Calculated properties

* barite-type O4PbS: MACE-MPA-0 (a learned potential that was trained on PBE), at its own relaxed structure and not DFT's average volume per atom 14.2 Å³/atom
* CuGe2Pr (Cmcm, no. 63): r²SCAN average volume per atom 19.6 Å³/atom
* Hf3NbO8 (Cmmm, no. 65), -1% uniaxial strain along [001]: MACE-MPA-0 (machine-learned potential) average volume per atom 10.8 Å³/atom
* Al2Ba2Si3 (C2/m, no. 12): r²SCAN average volume per atom 27.0 Å³/atom
* N8Sc7Y (R-3m, no. 166): r²SCAN average volume per atom 11.9 Å³/atom
* alpha-GeTe (R3m, no. 160): GGA-PBEsol average volume per atom 26.2 Å³/atom [measured: GeTe (Fm-3m): volume = 27.27 Å³/atom (diffraction)]
* GaSb: r²SCAN average volume per atom 28.8 Å³/atom
* Zr2As2SeS (Imm2): r²SCAN average volume per atom 20.0 Å³/atom
* Sc4Pb3Ge (Cm): PET-OMAD-S (machine-learned potential) average volume per atom 23.0 Å³/atom
* Ge6La2Rh (P-3m1, no. 164): r²SCAN average volume per atom 20.1 Å³/atom
* CuNbPdRu (Pmmm, no. 47): HSE average volume per atom 14.2 Å³/atom
* Ho2Ge2O7 (P41212): r²SCAN average volume per atom 12.9 Å³/atom
* Ni2O4Zn (P1, no. 1): r2SCAN+U average volume per atom 9.9 Å³/atom
* AgHgMg2Zn2 (C2/m, no. 12), +2.25% biaxial strain in the (001) plane: HSE average volume per atom 19.3 Å³/atom
* Ba4I5Sb (C2/m, no. 12): HSEsol average volume per atom 49.2 Å³/atom
* SbTe (P-3m1, no. 164): rev-vdW-DF2 average volume per atom 32.4 Å³/atom
* C11H7N5 (Cc, no. 9): r2SCAN+rVV10 average volume per atom 10.0 Å³/atom [measured: volume = 10.52 Å³/atom (180 K, diffraction)]
* Se2Ti (P63mc, no. 186): r2SCAN+D3(BJ) average volume per atom 22.2 Å³/atom [measured: Se2Ti (P-3m1): volume = 21.60 Å³/atom (diffraction)]
* AcGeMnO5 (C2/c, no. 15): r2SCAN+U average volume per atom 13.3 Å³/atom
* Bi2TcO5 (P4/ncc): r2SCAN+rVV10 average volume per atom 14.5 Å³/atom
* C14H10N2OS (Pc): r2SCAN+rVV10 average volume per atom 10.1 Å³/atom
* Ag4Al4O3S5 (P1, no. 1): LDA average volume per atom 17.0 Å³/atom
* Cl6NaPaTl (P-31c, no. 163): r2SCAN+rVV10 average volume per atom 31.7 Å³/atom
* Be2MgTe3 (Cmc21, no. 36): r2SCAN+rVV10 average volume per atom 25.7 Å³/atom
* CuAu-ordered GaAlN2 (P-4m2), at 16 GPa: r²SCAN average volume per atom 10.2 Å³/atom
* CsO6Rb (Cmmm, no. 65): AM05 average volume per atom 20.0 Å³/atom
* YbZn2 (Imma, no. 74): r²SCAN average volume per atom 19.6 Å³/atom [measured: volume = 21.13 Å³/atom (diffraction)]
* AsAuO6Sr2 (C2/m, no. 12), -0.75% biaxial strain in the (010) plane: HSE average volume per atom 13.0 Å³/atom
* Co6Ni5Zn (P4/mmm, no. 123): GGA-PBEsol average volume per atom 10.6 Å³/atom
* C4H4N8 (P21/c, no. 14): r2SCAN+rVV10 average volume per atom 9.8 Å³/atom [measured: volume = 10.39 Å³/atom (93 K, diffraction)]
* FRb3S (Pm-3m, no. 221): r²SCAN average volume per atom 29.9 Å³/atom
* Ru2Y3 (I4/mmm, no. 139): r2SCAN+rVV10 average volume per atom 22.5 Å³/atom